Calculated properties

Q: What does r2SCAN give for Y2GaSbO7 (Imma)?
A: The average phonon frequency of the Y atoms is 172 cm^-1, the average phonon frequency of the Ga atoms is 226 cm^-1, the average phonon frequency of the Sb atoms is 254 cm^-1 and the average phonon frequency of the O atoms is 450 cm^-1.

Task: estimate the r2SCAN result for tetragonal Pd4Au4Sn (I4/mmm, no. 139).
Answer: free-carrier plasma energy without interband screening 5.61 eV, smallest principal value of unscreened ħω_p 4.70 eV, −Re(ε)/Im(ε) at a wavelength of 633 nm 0.39, solar-weighted absorptance of an optically thick sample 35 %, T_lum (film thickness 10 nm) 28 % and energy width ΔE of the hyperbolic window 0.00 eV

Q: What does r2SCAN give for orthorhombic Li5PS4Cl2 (Amm2, no. 38)?
A: The calculated density is 1.97 g/cm³, the decomposition energy (negative if stable) is 19 meV atom⁻¹ and the cohesive energy E_c is 3.54 eV/atom.

Task: estimate the PBEsol result for cubic Ni4In7Sn (P-43m, no. 215).
Answer: ΔH_f -0.17 eV/atom

Task: estimate the r2SCAN result for Ba2PtAuZn (P21/m).
Answer: ΔH_f -0.69 eV/atom

Task: estimate the r2SCAN + spin-orbit coupling result for p-type carriers in monoclinic CuGaTeSe (Cc, no. 9) (remark: The undoped crystal's own electrons and holes change the coefficient by 10 μV/K or more up to 10¹⁹ per cm³ at 900 K, and the second set's often at heavier doping and lower temperature too. Those values hang on the gap, and on giving electrons and holes the same relaxation time. r2SCAN usually makes a gap too narrow. HSE06 gives these bands a gap of 1.26 eV).
Answer: S at carrier concentration 1e+18 cm⁻³ and T = 900 K 139 uV/K, S at carrier concentration 1e+19 cm⁻³ and T = 900 K 447 uV/K, S at carrier concentration 1e+20 cm⁻³ and T = 900 K 273 uV/K and S at carrier concentration 1e+21 cm⁻³ and T = 900 K 129 uV/K

Task: estimate the r2SCAN result for BaLa2In2 (P4/mbm).
Answer: magnetic moment at the La site 0.07 Bohr magnetons

Task: estimate the r2SCAN result for Ir2PdZn8 (Immm).
Answer: CIE L* 81, colour parameter a* -2, CIELAB yellow-blue coordinate b* 6 and C* 6

Q: What does r2SCAN give for trigonal NbVGeC (P-3m1, no. 164)?
A: The electric field gradient asymmetry η at the germanium nucleus is 0.00, the magnitude of the Ge quadrupole coupling constant is 74.8 MHz and the position of the highest-frequency peak in the germanium NQR spectrum is 12.5 MHz.

Task: estimate the r2SCAN, harmonic result for Nb3Be2Si2 (Immm).
Answer: lowest Γ-point optical phonon frequency (r2SCAN, negative if imaginary) 145 cm^-1, largest vibrational wavenumber at the Brillouin-zone centre (r2SCAN, LO shift omitted) 832 cm^-1, softest cell-doubling zone-boundary phonon in r2SCAN (imaginary frequencies given as negative) 86 cm^-1, largest imaginary phonon frequency (r2SCAN, given as negative, 0 if none) 0 cm^-1, maximum phonon energy ħω_max (r²SCAN) 836 cm^-1 and phonon DOS centroid (r2SCAN) 352 cm^-1

Task: estimate the PBEsol result for cubic ScTiW4 (F-43m, no. 216).
Answer: lowest zone-center optical phonon frequency (negative if imaginary) 122.8 cm^-1

Task: estimate the r2SCAN result for tetragonal Pd7GeSb2 (I4/mmm, no. 139).
Answer: electron occupation of the 4d subshell per palladium atom 9.3, Pd 4d-band center vs. E_F (occupied states) -3.30 eV, electron occupation of the 4s subshell per germanium atom 1.5, Ge 4s-band center vs. E_F (occupied states) -8.97 eV, electron occupation of the 4p subshell per germanium atom 2.6 and Ge 4p-band center vs. E_F (occupied states) -4.47 eV

Q: What does r2SCAN give for an orthorhombic NaNb3O8(110) slab (Ibam, no. 72) (2 O termination above O and Na2Nb2, from the bulk band edges)?
A: The surface EA is 3.85 eV.

Q: What does r2SCAN give for Nb3FeRu2 (Cmmm)?
A: The magnetic moment is 0.00 μB per atom.

Q: What does HSE06 give for hexagonal BaZnOSe (P6_3mc, no. 186)?
A: The computed E_g (direct) is 3.07 eV, the computed band gap including spin-orbit coupling is 2.95 eV and the computed lowest direct bandgap including spin-orbit interaction is 2.95 eV.

Q: What does evGW0 give for LiAl2AsS2 (I-4m2)?
A: The computed bandgap energy is 3.68 eV.

Q: What does r2SCAN give for hexagonal Ti6RhSb2 (P-62m, no. 189) (remark: metallic, and in good metals electrons carry most of the heat)?
A: The Pugh's ratio B/G is 2.00, the longitudinal sound velocity v_L is 5.82 km/s, the speed of sound (transverse waves) is 3.19 km/s, the mean sound velocity v_m is 3.55 km/s, the Debye temperature T_D is 405 K and the minimum lattice contribution to the thermal conductivity is 0.99 W/m-K.

Q: What does r2SCAN give for tetragonal YLaRu2Sn2 (P4mm, no. 99) (constrained to the CaLaRu2Sn2 lattice)?
A: The ρ × λ parallel to the c axis is 34.03 10⁻¹⁶ Ω m².

Task: estimate the r2SCAN result for rhombohedral Ba3W2O9 (R-3c, no. 167).
Answer: cell volume per atom 14.9 Å3/atom
Experimentally, it has a volume of 14.77 Å³/atom (diffraction).

Task: estimate the r2SCAN result for schafarzikite-type ZnSb2O4.
Answer: root-mean-square displacement of Zn along one axis at 298 K 0.108 Å, root-mean-square displacement of Sb along one axis at 298 K 0.109 Å and root-mean-square displacement of O along one axis at 298 K 0.125 Å

Q: What does BEEF-vdW, on RPBE's structures give for the (10-10) surface of GaTi3N2 (P63/mmc) (slab: large)?
A: The H adsorption energy (BEEF-vdW) is -0.40 eV.

Task: estimate the r2SCAN+rVV10 shifted to the HSE06 gap result for orthorhombic KLaPaS4 (Imma, no. 74).
Answer: long-wavelength refractive index 2.10, ion-clamped dielectric constant 4.40, optical constant n at 589 nm 2.20, long-wavelength birefringence 0.043, birefringence at a wavelength of 589 nm 0.160 and direct absorption edge (α = 1 μm⁻¹) 1.88 eV

Q: What does r2SCAN give for orthorhombic Tl2CdTe2 (Ibam, no. 72) (remark: with spin-orbit coupling)?
A: The decomposition energy (negative if stable) is 52 meV atom⁻¹.

Task: estimate the r2SCAN+rVV10 with HSE06 band edges result for the Te_Mo defect in tetragonal CdMoTeO6 (P-42_1m, no. 113).
Answer: emission FWHM at room temperature for hole capture in charge state -2 0.45 eV